DFT results

Task: estimate the r²SCAN+U result for Ce2OCl3 (C2/m).
Answer: cell volume per atom 25.3 A^3/atom

Q: What does r²SCAN+U+rVV10 give for FeZrBr7 (Pc)?
A: The cell volume per atom is 34.7 A^3/atom.

Task: estimate the AM05 result for tetragonal MgSc3Ru2 (#123).
Answer: cell volume per atom 18.5 A^3/atom

Q: What does MACE-MPA-0 (machine-learned potential) give for KCaBiI6 (P312) (+1.6% biaxial strain in the (0001) plane)?
A: The cell volume per atom is 49.8 A^3/atom.

Task: estimate the r²SCAN+U result for orthorhombic Cu9Ta16O48 (#69).
Answer: cell volume per atom 11.7 A^3/atom

Task: estimate the PET-MAD-S 1.6+D3(BJ) (machine-learned potential) result for monoclinic C20H18 (#5) (at p = 4.5 GPa).
Answer: cell volume per atom 7.1 A^3/atom
In experiments on C20H18 (C2) at ambient pressure, the volume is 9.16 Å³/atom (130 K, diffraction).

Task: estimate the PET-OMat-S (machine-learned potential) result for rhombohedral Ni2Cu4Al (#160).
Answer: cell volume per atom 11.9 A^3/atom

Q: What does r²SCAN give for Sc4CON2 (P4/mmm)?
A: The cell volume per atom is 11.7 A^3/atom.

Task: estimate the r²SCAN result for LiRhSe2 (P-3m1) (at 4 GPa).
Answer: cell volume per atom 17.0 A^3/atom

Q: What does r²SCAN give for TiV4WSi2 (Pm)?
A: The cell volume per atom is 13.5 A^3/atom.

Task: estimate the r²SCAN+rVV10 result for monoclinic Cs2CeAc2S6 (#12).
Answer: cell volume per atom 35.8 A^3/atom

Task: estimate the r²SCAN result for triclinic Na23Nb8O32 (#1).
Answer: cell volume per atom 12.3 A^3/atom

Q: What does PET-OMat-S (machine-learned potential) give for hexagonal La2AgSi3 (#187)?
A: The cell volume per atom is 22.7 A^3/atom.

Task: estimate the r²SCAN result for orthorhombic HfTe (#62).
Answer: cell volume per atom 23.9 A^3/atom

Q: What does r²SCAN give for hexagonal FeCoPt (#187)?
A: The cell volume per atom is 12.9 A^3/atom.

Task: estimate the r²SCAN result for orthorhombic Mn8Si (#42).
Answer: cell volume per atom 13.5 A^3/atom

Q: What does vdW-DF-cx give for rutile TiO2?
A: The cell volume per atom is 10.4 A^3/atom.
In the lab, it shows a volume of 10.40 Å³/atom (diffraction).

Task: estimate the r²SCAN+SOC result for tetragonal Ta3Pb (#121).
Answer: cell volume per atom 20.0 A^3/atom

Q: What does HSE06+D3(BJ) give for N (C2/c) (at 8 GPa)?
A: The cell volume per atom is 12.8 A^3/atom.

Q: What does r²SCAN give for Rb2TlInO4 (P2/m)?
A: The cell volume per atom is 16.1 A^3/atom.

Q: What does r²SCAN give for hexagonal Cr2ZnC (#194)?
A: The cell volume per atom is 11.3 A^3/atom.

Q: What does AM05 give for hexagonal BaSrO2 (#187) (+2% strain applied along the [11-20] axis)?
A: The cell volume per atom is 18.7 A^3/atom.

Q: What does GGA-PBEsol give for tetragonal CuZn2GaTe4 (#121)?
A: The cell volume per atom is 27.3 A^3/atom.

Task: estimate the r²SCAN+rVV10 result for triclinic Li2NpSnCl8 (#2).
Answer: cell volume per atom 26.6 A^3/atom